- Sr2ZnIrO6 in P-1: DFT-r2SCAN energy above hull (E_hull) 0.0 meV atom⁻¹, cohesive energy of the solid 4.93 eV per atom, density 7.11 g/cm³, ΔHf (incl. SOC) -2.017 eV per atom
- Li5Tl2 in R-3m: DFT-r2SCAN atomic volume 18.5 Å^3/atom [experimental value: volume 18.71 Å³/atom (diffraction)]
- Ti3Zn3N in Fd-3m: DFT-r2SCAN 11 component of the elastic stiffness tensor in Voigt notation 290 GPa, 12 component of the elastic stiffness tensor in Voigt notation 81.5 GPa, 44 component of the elastic stiffness tensor in Voigt notation 97.4 GPa
- rhombohedral NaN3, starting from the R-3m structure: DFT-HSE06 calculated minimum vertical band gap 5.897 eV
- CsV(PO4)2 in C2/m: DFT-r2SCAN shortest P–O bond length 1.48 angstrom, shortest V–O bond length 1.82 angstrom, shortest Cs–O bond length 3.10 angstrom
- UMoC2 in Pnma: PBEsol, quasi-harmonic to first order orientationally averaged linear TEC α at T = 300 K (GGA-PBEsol) 4.9 10⁻⁶/K, DFT-PBEsol average linear TEC in the range 300–1000 K 6.12 10⁻⁶/K, average Grüneisen parameter at 300 K (PBEsol) 1.43, isochoric thermal pressure coefficient at 300 K calculated with the PBEsol functional 3.83 MPa/K [experimental value: linear thermal expansion coefficient 8.6 10⁻⁶/K (neutron diffraction)]
- LaAg8Ga4 in I4/mmm: DFT-r2SCAN real part ε1 of the complex permittivity for 633 nm light -13, ε″(633 nm) 18
- YVRh2Bi2 in Pmn21: DFT-r2SCAN shortest V–Rh bond length 2.34 angstrom, shortest Rh–Bi bond length 2.64 angstrom, shortest Y–Rh bond length 2.87 angstrom
- ZrCoGa in P-62m: DFT-r2SCAN shortest Co–Ga bond length 2.48 angstrom, shortest Zr–Co bond length 2.70 angstrom
- Ba6Sr3Pt in Cmcm: DFT-r2SCAN number of electrons per f.u. not assigned to any atom 0.03
- Ti2FeCo2IrAl2 in P-4m2: DFT-r2SCAN d ln μ/d ln V of the magnetic moment μ 3.88, inverse volume compressibility 183 GPa
- cubic hafnium oxide (110)/cubic cadmium sulfide (110) junction: r2SCAN+rVV10 ideal work of separation 0.75 J m-2, smallest cross-interface atomic separation 2.18 angstrom, interface dipole (ID) -1.16 eV
- HfSeH2 in R3m, -2.25% biaxial strain in the (0001) plane, other dimensions held: vdW-DF3-opt1 calculated minimum vertical band gap 0.730 eV
- ZrCuGe in Pnma: DFT-PBEsol magnetic moment 0.00 μ_B/atom
- BiAlS2 in P3m1: r2SCAN+rVV10 shortest Al–S bond length 2.38 angstrom, shortest Bi–S bond length 2.61 angstrom
- Bi4TeS5 in C2/m: r2SCAN+rVV10 shortest Bi–S bond length 2.56 angstrom, shortest Bi–Te bond length 3.13 angstrom